crystal  space group  case  theory  remark  result  measured
Cu1 Rh1 Ti2  P4mm  -  PET-OMat-S (machine-learned potential)  -  second-order elastic constant C44 88.45 GPa; VRH Poisson's ratio 0.327; vL (polycrystal) 5.456 km s⁻¹; polycrystalline transverse sound velocity 2.768 km s⁻¹; elastic-constant Debye temperature TD 377.0 K  -
Ca1 Cu1 Sb1  P6₃/mmc  -  r²SCAN  -  volumetric mass density 5.34 g/cm³; energy above the lowest-energy combination of other phases -59 meV per atom; cohesion energy 3.63 eV per atom; total DOS at the Fermi energy 0.02 per eV per atom  -
KRh2O4  Pm  -  r²SCAN  -  net magnetic moment μ 0.00 μB per atom  -
Al1 Ga1 Se4 Zn1  I-4  -  r2SCAN+rVV10  -  net magnetic moment μ 0.00 μB per atom  -
cubic Heusler LuPt₂In  -  -  r2SCAN, from the optical spectrum  -  free-carrier plasma frequency ωp 6.88 eV  -
moissanite-6H (SiC)  -  under uniaxial strain of -1.5% in the [0001] direction  PET-OMat-S (machine-learned potential)  -  lattice thermal conductivity (κxx + κyy + κzz)/3 at 300 K 350.6 W/mK; phonon thermal conductivity perpendicular to the c-axis at 300 K 387.7 W/mK; c-axis component of the lattice thermal conductivity tensor at 300 K 276.5 W/mK; isotopically pure lattice thermal conductivity κ_pure at 300 K, averaged over x, y and z 394.1 W/mK  unstrained SiC (6H, P63mc): thermal conductivity = 4.9 W/(cm K) (298 K), thermal conductivity = 490 W/(m K) (single crystal, in the basal plane, 300 K, high purity), thermal conductivity = 273 W/(m K) (single crystal, along c, 300 K, semi-insulating)
rhombohedral Sb  R-3m  at 2 GPa  LDA  doubtful  mean density of states in a window of roughly ±0.2 eV centred on EF 0.122 states/eV per atom  -
CdI2-type FeBr₂  P-3m1  -  GGA-PBE  -  site magnetic moment (max.) 3.48 Bohr magnetons; magnetization 0.00 T; absolute spin polarisation at the Fermi level 0.0 %; energy of the lowest non-ferromagnetic order relative to the ferromagnetic state -1 meV per magnetic atom  ordered moment = 4.2 μB (for Fe, 4.2 K), saturation moment per atom = 1.416 μB (in a saturating field, 4.2 K, magnetization above the metamagnetic transition at 3.15 T)
MnSe  P63mc  -  r2SCAN+rVV10  -  volumetric mass density 4.52 g/cm³; cohesion energy 3.99 eV per atom  MnSe (Fm-3m): density = 5.45 g/cm³, cohesive energy = 680 kJ/mol (heats of formation)
hexagonal LiO  -  at 1.5 GPa  PET-MAD-S 1.6+D3(BJ) (machine-learned potential)  -  lattice thermal conductivity (κxx + κyy + κzz)/3 at 300 K 10.11 W/mK; phonon thermal conductivity perpendicular to the c-axis at 300 K 11.26 W/mK; c-axis component of the lattice thermal conductivity tensor at 300 K 7.824 W/mK; isotopically pure lattice thermal conductivity κ_pure at 300 K, averaged over x, y and z 10.27 W/mK  -
Ge5 P6 Si1  Cm  nanosheet, 1 ML  PBE+D3(BJ)  -  energy of cleavage 0.47 J m-2  -
Ir1 Li1 Se2  P-3m1  -  r2SCAN+rVV10  -  volumetric mass density 8.32 g/cm³; energy above the lowest-energy combination of other phases 19 meV per atom; cohesion energy 4.40 eV per atom  -